DFT results

Compound & Space group & System & Functional & Remark & Highest phonon wavenumber at q = 0 (without LO–TO splitting) [cm⁻¹] & lab value \\
\hline
β1-Cu3Al & Fm-3m & - & DFT (PBEsol) & without LO-TO splitting & 298 & - \\
TiAgCu2 & I-4m2 & - & DFT (PBEsol) & without LO-TO splitting & 260 & - \\
AlB2-type VB$_2$ & - & pressure: 15 GPa & PET-OMAD-S (machine-learned potential) & without LO-TO splitting & 995 & - \\
Ta$_2$Pt$_2$GaAl intermetallic & P$\bar{4}$m2, tetragonal & - & hybrid DFT (HSE06) & without LO-TO splitting & 321 & - \\
HfIr3 & Pm-3m & +2.4% biaxial strain in the (001) plane, other dimensions held & PET-OMAD-S (machine-learned potential) & without LO-TO splitting & 157 & - \\
LiCoO₂ & R3m & - & r2SCAN+U & without LO-TO splitting & 622 & LiCoO2 (rhombohedral layered, R-3m): highest zone-centre phonon 595 cm⁻¹ (Raman spectroscopy) \\
WTaAl$_2$ intermetallic & P4/mmm, tetragonal & - & DFT (PBEsol) & without LO-TO splitting & 327 & - \\
B1 BaO & - & - & DFT (PBEsol) & doubtful; without LO-TO splitting & 78 & highest zone-centre phonon 146 cm⁻¹ (infrared TO mode) \\
fluorite-type PtSn$_2$ & - & - & PET-OMAD-S (machine-learned potential) & without LO-TO splitting & 142 & - \\
monoclinic ZrO$_2$ & - & pressure: 12 GPa & DFT (PBEsol) & without LO-TO splitting & 745 & ZrO2 (monoclinic, P21/c) at ambient pressure: highest zone-centre phonon 753 cm⁻¹ (powder, Raman spectroscopy) \\
W5Nb3 & R32 & - & PET-OMat-S (machine-learned potential) & without LO-TO splitting & 270 & - \\
Be & P63/mmc & - & PET-OMAD-S (machine-learned potential) & without LO-TO splitting & 701 & - \\